DFT results

formula & symmetry & lab value & theory & remark & bulk over shear modulus & longitudinal sound speed [km/s] & transverse sound speed [km/s] & mean sound speed [km/s] & Debye temperature [K] & minimum lattice thermal conductivity [W/(m K)] \\
\hline
Fe-Pd compound FePd$_6$ & C2/m, #12 & - & DFT (r2SCAN) & metallic, and in good metals electrons carry most of the heat & 3.03 & 4.87 & 2.33 & 2.62 & 319 & 0.89 \\
YBi$_2$NiO$_6$ (yttrium bismuth nickel oxide) & R3, #146 & - & r2SCAN+U & - & 3.04 & 4.72 & 2.26 & 2.54 & 314 & 0.89 \\
C$_{14}$H$_{28}$N$_2$O$_{12}$Zn & P-1, #2 & - & r2SCAN+rVV10 & - & 2.31 & 4.55 & 2.38 & 2.66 & 391 & 1.3 \\
Dy-Ni-Al compound DyNiAl$_2$ & Cmcm, #63 & - & DFT (r2SCAN) & metallic, and in good metals electrons carry most of the heat & 1.56 & 5.31 & 3.12 & 3.46 & 396 & 0.95 \\
Ba$_3$BiO$_9$Sb$_2$ & P-3m1, #164 & - & DFT (r2SCAN) & metallic, and in good metals electrons carry most of the heat & 1.95 & 5.54 & 3.05 & 3.40 & 405 & 1.0 \\
Ca$_2$LaYTe$_4$ (calcium lanthanum yttrium telluride) & P2/m, #10 & - & r2SCAN+rVV10 & metallic, and in good metals electrons carry most of the heat & 1.78 & 4.09 & 2.32 & 2.58 & 244 & 0.49 \\
Sc6Mg7 & R-3m & - & DFT (r2SCAN) & metallic, and in good metals electrons carry most of the heat & 2.01 & 5.95 & 3.25 & 3.62 & 376 & 0.84 \\
Sc$_4$PtC$_2$ (scandium platinum carbide) & Cmcm, #63 & - & DFT (r2SCAN) & metallic, and in good metals electrons carry most of the heat & 2.28 & 5.84 & 3.07 & 3.44 & 405 & 1.0 \\
Sc$_2$V$_2$O$_7$ (scandium vanadium oxide) & P-1, #2 & - & r2SCAN+U & - & 2.80 & 7.90 & 3.89 & 4.37 & 557 & 1.6 \\
La8NiAu2 & C2/m & - & DFT (r2SCAN) & metallic, and in good metals electrons carry most of the heat & 2.67 & 2.67 & 1.33 & 1.50 & 143 & 0.31 \\
ZrZnIn2 & P4/mmm & - & DFT (r2SCAN) & metallic, and in good metals electrons carry most of the heat & 1.64 & 4.61 & 2.67 & 2.97 & 325 & 0.75 \\
Y4MgS7 & Cm & - & DFT (r2SCAN) & - & 2.00 & 5.83 & 3.19 & 3.56 & 378 & 0.86 \\
Pd2HfF8 & C2/m & - & DFT (r2SCAN) & - & 2.56 & 3.63 & 1.84 & 2.06 & 255 & 0.70 \\
Ca2Pt7GaSi3 & I-4m2 & - & DFT (r2SCAN) & metallic, and in good metals electrons carry most of the heat & 2.85 & 4.37 & 2.14 & 2.40 & 277 & 0.72 \\
Pd-Pt-Cu compound PdPt$_6$Cu & P4/mmm, #123 & - & DFT (r2SCAN) & metallic, and in good metals electrons carry most of the heat & 3.18 & 4.33 & 2.04 & 2.29 & 278 & 0.78 \\
B2 CaTl & - & - & DFT (r2SCAN) & metallic, and in good metals electrons carry most of the heat & 1.85 & 3.00 & 1.68 & 1.87 & 182 & 0.38 \\
La12Cu6O25 & C2 & - & DFT (r2SCAN) & - & 2.21 & 5.73 & 3.04 & 3.40 & 427 & 1.2 \\
TiNi3Zn2 & P-3m1 & - & DFT (r2SCAN) & metallic, and in good metals electrons carry most of the heat & 3.16 & 5.49 & 2.59 & 2.92 & 378 & 1.1 \\
Sm-type dysprosium & - & Dy (P63/mmc): longitudinal speed of sound = 3.07 km/s, transverse speed of sound = 1.7 km/s, Debye temperature = 186 K (low-temperature value) & DFT (r2SCAN) & metallic, and in good metals electrons carry most of the heat & 1.47 & 3.05 & 1.82 & 2.02 & 189 & 0.37 \\
C24H20O4PRe & I-4 & - & r2SCAN+rVV10 & - & 3.39 & 3.19 & 1.47 & 1.65 & 226 & 0.72 \\
Sc-Ir-Zn compound Sc$_3$IrZn & Cmcm, #63 & - & DFT (r2SCAN) & metallic, and in good metals electrons carry most of the heat & 1.95 & 4.82 & 2.66 & 2.96 & 329 & 0.79 \\
Sr$_2$LaYS$_4$ (strontium lanthanum yttrium sulfide) & P2/m, #10 & - & r2SCAN+rVV10 & metallic, and in good metals electrons carry most of the heat & 1.63 & 5.44 & 3.16 & 3.51 & 358 & 0.77 \\
Sc$_2$CuSi (scandium copper silicide) & Amm2, #38 & - & DFT (r2SCAN) & metallic, and in good metals electrons carry most of the heat & 1.63 & 6.46 & 3.76 & 4.17 & 471 & 1.1 \\
Ca2Pt7Ga12 & P-6 & - & DFT (r2SCAN) & metallic, and in good metals electrons carry most of the heat & 2.94 & 4.11 & 1.99 & 2.23 & 258 & 0.68 \\
Zr-Ta-Fe compound ZrTa$_2$Fe$_3$ & P4/mmm, #123 & - & DFT (r2SCAN) & metallic, and in good metals electrons carry most of the heat & 2.50 & 4.92 & 2.51 & 2.81 & 340 & 0.91 \\
CuGa$_5$S$_8$ (copper gallium sulfide) & C2, #5 & - & DFT (r2SCAN) & - & 1.62 & 4.97 & 2.89 & 3.21 & 348 & 0.79 \\
Hf-Ru-Al compound HfRu$_4$Al$_3$ & Pmmm, #47 & - & DFT (r2SCAN) & metallic, and in good metals electrons carry most of the heat & 2.02 & 6.07 & 3.31 & 3.69 & 454 & 1.2 \\
Ru$_2$TiGe (ruthenium titanium germanide) & Fm-3m, #225 & Debye temperature = 487 K (polycrystal, calorimetric, low-temperature heat capacity) & DFT (r2SCAN) & - & 1.88 & 6.63 & 3.70 & 4.12 & 512 & 1.4 \\
MgP$_2$Pt$_7$Sb$_2$ & I4/mmm, #139 & - & DFT (r2SCAN) & metallic, and in good metals electrons carry most of the heat & 2.68 & 4.25 & 2.12 & 2.38 & 269 & 0.68 \\
Sr2MnRh2 & Immm & - & DFT (r2SCAN) & metallic, and in good metals electrons carry most of the heat & 2.36 & 3.96 & 2.06 & 2.30 & 241 & 0.55 \\
Sc-Cr-Mn compound ScCrMn & I2$_1$2$_1$2$_1$, #24 & - & DFT (r2SCAN) & metallic, and in good metals electrons carry most of the heat & 1.56 & 4.97 & 2.93 & 3.24 & 369 & 0.88 \\
ZnMnGe2O6 & C2/c & - & r2SCAN+U & - & 2.09 & 5.27 & 2.84 & 3.17 & 409 & 1.1 \\